DFT results

- rhombohedral Fe2LuO4 [No. 166]: optB88-vdW Fe spin magnetic moment m_s 3.34 Bohr magnetons
- CuAlSTe [I212121], Cd substituting for Al, 1 in 8: MACE-MPA-0 (machine-learned potential) energy of substitution 0.7 eV
- monoclinic GePtTe4 [No. 12]: r²SCAN+rVV10 DOS at the Fermi level 0.35 per eV per atom
- orthorhombic Ca2OS5Ti2 [No. 42]: DFT-r2SCAN cell volume per atom 19 A^3/atom
- rhombohedral Al2Co2Cu [No. 160]: MACE-MPA-0 (machine-learned potential) Voigt–Reuss–Hill shear modulus 53.93 GPa, E_VRH 142.3 GPa, elastic stiffness constant C11 216.7 GPa, elastic stiffness constant C12 92.11 GPa, elastic stiffness constant C13 77.24 GPa, elastic stiffness constant C33 259.6 GPa
- tetragonal AlCa2Cu3Si4 [No. 115]: DFT-r2SCAN magnitude of the Al quadrupole coupling constant 4.25 MHz, Al NQR frequency ν_NQR (highest line) 1.27 MHz
- orthorhombic BiSr2Te [No. 63]: r²SCAN+rVV10 DOS at the Fermi level (SOC included) 0.25 per eV per atom
- InGa3N2As2 [P3m1]: DFT-r2SCAN (remark: without LO-TO splitting) ω_max(Γ) 614 1/cm
- ErPt2/AlN(000-1): r²SCAN with HSE06 band edges (remark: this method failed its lab check; 4f levels left out) n-type Schottky barrier height 1.86 eV, p-type Schottky barrier height 3.75 eV
- Rb2TiTe3O12 [R-3m]: DFT-r2SCAN cell volume per atom 14 A^3/atom
- hexagonal Al5Ba4InSr [No. 187]: DFT-r2SCAN magnitude of the In quadrupole coupling constant 60.8 MHz, In NQR frequency ν_NQR (highest line) 10.1 MHz
- orthorhombic NaAlO2 (sodium metaaluminate) [No. 61]: DFT-r2SCAN (remark: without LO-TO splitting) ω_max(Γ) 901 1/cm
- triclinic V2O3 (vanadium(III) oxide) [No. 2]: r²SCAN+U cell volume per atom 11 A^3/atom; vs measured: V2O3 (R-3c): volume 9.88 Å³/atom (diffraction)
- ZrCuGe [Pnma]: DFT-r2SCAN stiffness coefficient c44 104 GPa, stiffness coefficient c55 81.8 GPa, stiffness coefficient c66 90.5 GPa
- tetragonal Al2Fe3Si3 [No. 118]: DFT-r2SCAN cell volume per atom 12 A^3/atom; vs measured: Al2Fe3Si3 (P-1): volume 12.54 Å³/atom (293 K, diffraction)
- calomel (mercury(I) chloride): r²SCAN+rVV10 cell volume per atom 27 A^3/atom; vs measured: volume 27.35 Å³/atom (diffraction)
- monoclinic BrCCeN2 [No. 11]: DFT-r2SCAN electron mass 16° off the a-axis 48 m_e
- tetragonal Cu3P8Zr4 [No. 115]: DFT-r2SCAN d_NN(Cu–P) 2.30 Å, minimum P–P interatomic distance 2.53 Å, d_NN(Zr–P) 2.70 Å
- monoclinic Ti3W [No. 11]: DFT-r2SCAN stiffness coefficient c44 46.7 GPa, stiffness coefficient c55 51.7 GPa, stiffness coefficient c66 58.8 GPa, stiffness coefficient c15 6.0 GPa, stiffness coefficient c25 -14.6 GPa, stiffness coefficient c35 11.7 GPa
- Li2LaAcSi2 [P-3m1]: DFT-r2SCAN cell volume per atom 24 A^3/atom
- Hf2PdZn6 [P-3m1]: DFT-r2SCAN DOS at the Fermi level 0.53 per eV per atom
- V3Mo5N8 [P-3m1]: OFR2 N(E) within ~0.4 eV of E_F 0.490 states/eV per atom
- Ga2Al3As3Sb2 [Imm2], -1.5% biaxial strain in the (001) plane: DFT-r2SCAN (remark: without LO-TO splitting) ω_max(Γ) 378 1/cm
- Pb2ZnSeTe2 [I-4m2]: DFT (LDA) (remark: without LO-TO splitting) ω_max(Γ) 174 1/cm